r2SCAN meta-GGA run on Fe-Au-Al compound FeAuAl2 (P4/mmm) finished: net magnetization = 0.00 μB/atom
r2SCAN+rVV10 with HSE06 band edges run on YAuS2 (yttrium gold sulfide) (R-3m), substitutional Cr on the Y site finished: number of unpaired spins in charge state 0 = 3, number of unpaired spins in charge state -1 = 4
r2SCAN+rVV10 run on Y5SnS5 (yttrium tin sulfide) (C2/m) finished: ħω_p = 2.77 eV, square root of the mean-square Fermi velocity = 6.09 ×10⁵ m/s, ρλ = 39.7 ×10⁻¹⁶ Ω m², minimum plasma energy ħω_p = 2.50 eV, largest principal plasma frequency = 3.17 eV, ρλ product along the best axis = 31.3 ×10⁻¹⁶ Ω m²
HSE06 hybrid DFT run on SrCuSF (P4/nmm) finished: calculated E_gap = 2.88 eV [observed: band gap 3.1 eV]
r2SCAN meta-GGA run on Sc3Ta2NbC6 (C2/m) finished: average volume of scandium atoms by Bader partitioning = 8.9 Å^3, average volume of tantalum atoms by Bader partitioning = 10.9 Å^3, average volume of niobium atoms by Bader partitioning = 10.8 Å^3, average volume of carbon atoms by Bader partitioning = 13.5 Å^3
r2SCAN+rVV10 run on Zr2BiTe (zirconium bismuth telluride) (P2_1/c) finished: E_f = -0.73 eV per atom
r2SCAN meta-GGA run on CsCl-type RuGa (110) finished: surface energy per unit area = 1.88 J/m^2
r2SCAN+rVV10 run on Ca3GeTe4 (Pmn2_1) finished: electric field gradient Vzz at Ge = 6.99 ×10²¹ V/m², quadrupole asymmetry parameter for germanium = 0.14, size of the Ge NMR quadrupolar coupling CQ = 33.1 MHz, highest nuclear quadrupole resonance frequency of germanium = 5.51 MHz
r2SCAN meta-GGA run on CaGdCuSe2S (Cmcm) finished: average on-site plus induced spin moment μs per Gd = 7 μB
r2SCAN+rVV10 with HSE06 band edges run on PtSn2(111)/Cu2WS4(001) (remark: this method failed a lab check: a barrier's change between two metals on one substrate) finished: φBn = 0.49 eV, φBp = 1.81 eV
r2SCAN meta-GGA run on MgAl2GeN4 (I-42m) (remark: signs depend on the cell's orientation) finished: second-order nonlinear coefficient d14 = -1.68 pm/V
PET-OMAD-S (machine-learned potential) run on rocksaline MgMoN2 finished: stiffness matrix element C44 = 179.1 GPa, Poisson's ratio (Voigt–Reuss–Hill average) = 0.188, isotropic aggregate VP = 8.947 km s⁻¹, polycrystalline transverse sound velocity = 5.545 km s⁻¹, Debye characteristic temperature from elastic data = 857.5 K
HSE06 hybrid DFT run on V6RhNi (Pm-3) finished: calculated E_gap = 0.00 eV
HSE06 hybrid DFT run on zinc-blende ZnS (F-43m), Ag on Zn's site next to a vacancy of S finished: trap level Et − Ev (+1/-1) = 1.55 eV, trap depth Ec − Et (+1/-1) = 1.82 eV
r2SCAN+rVV10 run on C14H9BrN2O2 (P2_1) finished: E_f = -0.07 eV per atom
r2SCAN meta-GGA run on CdSbO2Cl (P21/m) finished: formation energy relative to the convex hull = 0.0 meV per atom, E_coh per atom = 3.54 eV per atom, crystal density = 5.52 g cm⁻³, formation energy per atom including spin-orbit coupling = -1.416 eV per atom
r2SCAN meta-GGA run on Zr-Ru-Rh compound Zr6RuRh (I4/mmm) finished: G-modulus = 49.4 GPa, Young modulus = 130 GPa, Poisson's ratio = 0.32, crystal density = 7.73 g cm⁻³, B = 121 GPa, Ranganathan–Ostoja-Starzewski anisotropy index = 0.20
r2SCAN+rVV10 run on I4/mmm TiGa3(001) on I4/mmm TiH2(101) finished: work of separation W_sep = 2.60 J/m^2, shortest interfacial contact distance = 1.86 Å, ΔΦ (TiGa3 relative to TiH2) = 0.206 eV
HSE06 hybrid DFT run on AlN (aluminum nitride), interstitial Zn diffusion, charge state 0 (remark: this method missed its lab check) finished: migration energy barrier Em within the (0 0 1) plane = 0.41 eV
BEEF-vdW run on Pt3Si (C2/m) finished: DOS near EF (about ±0.4 eV) = 0.341 states/eV per atom
r2SCAN+rVV10 run on AgMgBr3 (P-31m) finished: average volume of silver atoms by Bader partitioning = 21.9 Å^3, average volume of magnesium atoms by Bader partitioning = 6.0 Å^3, average volume of bromine atoms by Bader partitioning = 34.6 Å^3
r2SCAN meta-GGA run on Ti-W-Ir compound Ti4WIr3 (I4/mmm) finished: Ti 3d electron count per atom (filled states) = 2.8, mean energy of the filled titanium 3d states measured from the Fermi level = -2.94 eV, W 5d electron count per atom (filled states) = 5.3, mean energy of the filled tungsten 5d states measured from the Fermi level = -2.28 eV, Ir 5d electron count per atom (filled states) = 7.9, mean energy of the filled iridium 5d states measured from the Fermi level = -4.00 eV
r2SCAN meta-GGA run on C40 TiSi2 (P6222) finished: volume-normalised absorption cross-section of a small spherical particle in water over 400–700 nm = 12 μm²/μm³, volume-normalised absorption cross-section of a small spherical particle in water over 700–1350 nm = 5.9 μm²/μm³
SevenNet-l3i5 (machine-learned potential) run on SrCuF4 (I41/a) finished: lowest zone-center optical phonon frequency (negative if imaginary) = 62.26 cm^-1
r2SCAN meta-GGA run on Ba-Ag-Ga-Al compound Ba2Ag3Ga4Al (P-4m2) finished: size of the Al NMR quadrupolar coupling CQ = 3.59 MHz, highest nuclear quadrupole resonance frequency of aluminum = 1.08 MHz
r2SCAN meta-GGA run on A15 Mo3Sn (100), Mo termination above Mo2Sn finished: vacuum work function = 4.00 eV
r2SCAN meta-GGA run on Ba-Zn-In-Ga compound BaZnInGa2 (Imm2) finished: elastic modulus c11 = 77.3 GPa, elastic modulus c12 = 26.6 GPa, elastic modulus c13 = 40.8 GPa, elastic modulus c22 = 79.8 GPa, elastic modulus c23 = 38.3 GPa, elastic modulus c33 = 82.3 GPa
HSE06 hybrid DFT run on Cd0.875Pb0.125S (P6_3mc), configurationally random alloy (remark: The cell didn't keep the structure that is given, since its atoms moved up to 1.0 Å from their sites, so its values are those of a distorted form) finished: calculated E_gap = 2.10 eV
r2SCAN meta-GGA run on SrEr2S4 (Pnma), at 600 K finished: lattice heat conductivity = 1.3 W/m-K, phonon thermal conductivity of the isotopically pure crystal = 1.4 W/m-K, lattice thermal conductivity at a grain size of 100 nm = 1.1 W/m-K, lattice contribution to the thermal diffusivity = 0.80 mm²/s, isochoric heat capacity Cv = 1.69 MJ/(m³ K), heat-capacity-weighted anharmonic linewidth-to-frequency ratio in percent = 4.5
r2SCAN+rVV10 run on Ba2SnS4 (barium tin sulfide) (Ama2) finished: electron effective mass m* = 0.77 m₀
r2SCAN meta-GGA run on Hf2Rh6B (hafnium rhodium boride) (Fm-3m) finished: G-modulus = 117 GPa, Young modulus = 303 GPa, Poisson's ratio = 0.29, crystal density = 12.8 g cm⁻³, B = 246 GPa, Ranganathan–Ostoja-Starzewski anisotropy index = 0.08
r2SCAN meta-GGA run on Ni-Zn-Bi compound NiZnBi (P2_1/m) finished: electric field gradient Vzz at Ni = 3.48 ×10²¹ V/m², quadrupole asymmetry parameter for nickel = 0.06, size of the Ni NMR quadrupolar coupling CQ = 13.6 MHz, highest nuclear quadrupole resonance frequency of nickel = 6.82 MHz, electric field gradient Vzz at Zn = 10.2 ×10²¹ V/m², quadrupole asymmetry parameter for zinc = 0.05